Calculated properties

| compound | space group | experiment | theory | r2SCAN gap with the coupling [eV] |
|---|---|---|---|---|
| CuRhSe2 | R-3m | - | r²SCAN with spin–orbit coupling | 0.29 |
| AgLaOSe | P4/nmm | - | r²SCAN with spin–orbit coupling | 1.58 |
| C11H11BrN2O2 | P21 | - | r²SCAN with spin–orbit coupling | 1.70 |
| SrSnP<sub>2</sub>O<sub>8</sub> | C2/c | SrSnP2O8 (phase not stated): optical gap 3.76 eV (UV absorption edge, UV-Vis absorption) | r²SCAN with spin–orbit coupling | 4.68 |
| RbSrSiO<sub>4</sub>H | P2<sub>1</sub> | - | r²SCAN with spin–orbit coupling | 4.68 |
| LiRbSiH<sub>6</sub> | P312 | - | r²SCAN with spin–orbit coupling | 2.54 |
| AgYFr<sub>2</sub>Cl<sub>6</sub> | Fm-3m | - | r²SCAN with spin–orbit coupling | 4.38 |
| Li2PtTeO6 | Pnn2 | - | r²SCAN with spin–orbit coupling | 2.18 |
| HfSc<sub>3</sub>Ag<sub>3</sub>Se<sub>8</sub> | R-3m | - | r²SCAN with spin–orbit coupling | 1.04 |
| GaAgLa<sub>2</sub>S<sub>5</sub> | Cmc2<sub>1</sub> | - | r²SCAN with spin–orbit coupling | 1.49 |
| C13H22O5 | P-1 | - | r²SCAN with spin–orbit coupling | 5.12 |
| C<sub>12</sub>H<sub>8</sub>Br<sub>2</sub>O | Ccc2 | - | r²SCAN with spin–orbit coupling | 3.43 |
| SnZnRb<sub>2</sub>F<sub>6</sub> | Fm-3m | - | r²SCAN with spin–orbit coupling | 3.56 |
| C6H9N15O4 | P-1 | - | r²SCAN with spin–orbit coupling | 1.35 |
| BiPbAgCl<sub>6</sub> | P-31c | - | r²SCAN with spin–orbit coupling | 1.74 |
| C<sub>10</sub>H<sub>20</sub>O<sub>6</sub> | P2<sub>1</sub> | - | r²SCAN with spin–orbit coupling | 6.04 |
| CsAu(IO3)4 | C2 | band gap 2.6 eV | r²SCAN with spin–orbit coupling | 2.60 |
| C<sub>14</sub>H<sub>14</sub>B<sub>2</sub>N<sub>2</sub>O<sub>12</sub>Pt | P-1 | - | r²SCAN with spin–orbit coupling | 1.70 |
| cesium metagermanate (Cs<sub>2</sub>GeO<sub>3</sub>) | P2<sub>1</sub>/c | - | r²SCAN with spin–orbit coupling | 3.81 |
| C<sub>20</sub>H<sub>16</sub>Cl<sub>2</sub>N<sub>2</sub>O<sub>4</sub>Zn<sub>2</sub> | P-1 | - | r²SCAN with spin–orbit coupling | 3.66 |
| α-tetraphosphorus pentasulfide | - | - | r²SCAN with spin–orbit coupling | 2.51 |
| Sc<sub>2</sub>BaF<sub>8</sub> | C2/m | - | r²SCAN with spin–orbit coupling | 6.20 |